Calculated properties

Q: What does GGA-PBEsol give for rock-salt hafnium carbide (space group Fm-3m, cubic)?
A: The Poisson's ratio (Hill average) is 0.197, the longitudinal speed of sound in a polycrystal is 6.298 km/s, the transverse speed of sound in a polycrystal is 3.869 km/s and the elastic Debye temperature is 551.6 K.
In the lab, HfC (Fm-3m) shows a Poisson's ratio of 0.166 (NaCl type, 298 K, sample density 11.94 g/cm3, not fully dense) and a Debye temperature of 553 K (from elastic constants, per gram-atom of alloy).

Task: estimate the AM05 result for CsAu (space group Pm-3m).
Answer: Poisson's ratio (Hill average) 0.224, longitudinal speed of sound in a polycrystal 1.862 km/s, transverse speed of sound in a polycrystal 1.110 km/s and elastic Debye temperature 110.1 K
When it is measured, the Debye temperature is 72 K (CsCl type, 4.2 K, from recoil-free fraction relative to metallic Au, at 1 bar, 197Au Mössbauer spectroscopy).

Q: What does DFT-LDA give for fluorite-type strontium chloride (space group Fm-3m, cubic) (at 1.5 gigapascals)?
A: The Poisson's ratio (Hill average) is 0.344, the longitudinal speed of sound in a polycrystal is 4.642 km/s, the transverse speed of sound in a polycrystal is 2.265 km/s and the elastic Debye temperature is 257.8 K.
Measurements on SrCl2 (fluorite, Fm-3m) at ambient pressure find a Poisson's ratio of 0.327 (298 K, Hill average of single-crystal constants, Brillouin scattering elastic constants), a longitudinal speed of sound of 4.284 km/s (single crystal, 298 K, isotropic Hill average from single-crystal elastic constants, Brillouin scattering), a transverse speed of sound of 2.173 km/s (298 K, isotropic Hill average from single-crystal constants, Brillouin scattering elastic constants) and a Debye temperature of 235.7 K (single crystal, 300 K, from elastic constants, isotropic Hill average from single-crystal elastic constants, ultrasonic pulse).

Task: estimate the PET-OMAD-S (machine-learned potential) result for zinc-blende InSb (space group F-43m).
Answer: Poisson's ratio (Hill average) 0.293, longitudinal speed of sound in a polycrystal 3.749 km/s, transverse speed of sound in a polycrystal 2.028 km/s and elastic Debye temperature 206.7 K
When InSb (F-43m) is measured, the Poisson's ratio is 0.298 (isotropic average of measured elastic constants), the longitudinal speed of sound is 3.59 km/s (293 K), the transverse speed of sound is 1.91 km/s (293 K) and the Debye temperature is 202 K.

Q: What does GGA-PBEsol give for lithium zinc phosphide (space group F-43m, cubic) (at 12 gigapascals)?
A: The Poisson's ratio (Hill average) is 0.257, the longitudinal speed of sound in a polycrystal is 7.001 km/s, the transverse speed of sound in a polycrystal is 4.002 km/s and the elastic Debye temperature is 557.7 K.

Task: estimate the GGA-PBEsol result for cristobalite-type BPO4 (space group I-4) (+1% biaxial strain in the (100) plane).
Answer: Poisson's ratio (Hill average) 0.092, longitudinal speed of sound in a polycrystal 7.031 km/s, transverse speed of sound in a polycrystal 4.713 km/s and elastic Debye temperature 692.0 K

Task: estimate the GGA-PBEsol result for rock-salt rubidium bromide (at 1.5 gigapascals).
Answer: Poisson's ratio (Hill average) 0.335
In experiments on RbBr (Fm-3m) at ambient pressure, the Poisson's ratio is 0.267 (298.15 K).

Q: What does r²SCAN give for half-Heusler ScPtSb (space group F-43m)?
A: The Poisson's ratio (Hill average) is 0.291, the longitudinal speed of sound in a polycrystal is 4.636 km/s, the transverse speed of sound in a polycrystal is 2.518 km/s and the elastic Debye temperature is 301.3 K.

Task: estimate the GGA-PBEsol result for B3 beryllium telluride (at 6 gigapascals).
Answer: Poisson's ratio (Hill average) 0.271, longitudinal speed of sound in a polycrystal 5.088 km/s, transverse speed of sound in a polycrystal 2.852 km/s and elastic Debye temperature 346.5 K

Q: What does GGA-PBEsol give for rock-salt BaS (space group Fm-3m) (-1.5% biaxial strain in the (111) plane)?
A: The Poisson's ratio (Hill average) is 0.274, the longitudinal speed of sound in a polycrystal is 4.367 km/s, the transverse speed of sound in a polycrystal is 2.438 km/s and the elastic Debye temperature is 256.1 K.

Task: estimate the GGA-PBEsol result for rock-salt cesium fluoride.
Answer: Poisson's ratio (Hill average) 0.316, longitudinal speed of sound in a polycrystal 2.920 km/s, transverse speed of sound in a polycrystal 1.515 km/s and elastic Debye temperature 169.4 K
Experiment gives CsF (Fm-3m) a Poisson's ratio of 0.318 (Voigt-Reuss-Hill average of Haussühl's measured elastic constants) and a Debye temperature of 245 K.

Q: What does GGA-PBEsol give for hawleyite (cadmium sulfide)?
A: The Poisson's ratio (Hill average) is 0.370, the longitudinal speed of sound in a polycrystal is 4.185 km/s, the transverse speed of sound in a polycrystal is 1.903 km/s and the elastic Debye temperature is 218.9 K.
In experiments on CdS (P63mc), the longitudinal speed of sound is 4.5 km/s (300 K) and the Debye temperature is 215 K (from elastic constants, low-temperature limit, T = 0). In experiments on CdS (hexagonal, P63mc), the Poisson's ratio is 0.38 (polycrystal, 293 K). In experiments on CdS (hexagonal, point group 6mm, P63mc), the transverse speed of sound is 1800 m/s (single crystal, shear mode).

Q: What does PET-OMAD-S (machine-learned potential) give for antifluorite lithium sulfide?
A: The Poisson's ratio (Hill average) is 0.175, the longitudinal speed of sound in a polycrystal is 6.850 km/s, the transverse speed of sound in a polycrystal is 4.300 km/s and the elastic Debye temperature is 571.0 K.

Task: estimate the GGA-PBEsol result for antifluorite lithium telluride.
Answer: Poisson's ratio (Hill average) 0.222, longitudinal speed of sound in a polycrystal 3.869 km/s, transverse speed of sound in a polycrystal 2.312 km/s and elastic Debye temperature 270.5 K

Q: What does GGA-PBEsol give for AlBNP (space group P3m1, trigonal) ([11-20] axis strained uniaxially by +0.5%)?
A: The Poisson's ratio (Hill average) is 0.223, the longitudinal speed of sound in a polycrystal is 10.36 km/s, the transverse speed of sound in a polycrystal is 6.187 km/s and the elastic Debye temperature is 904.2 K.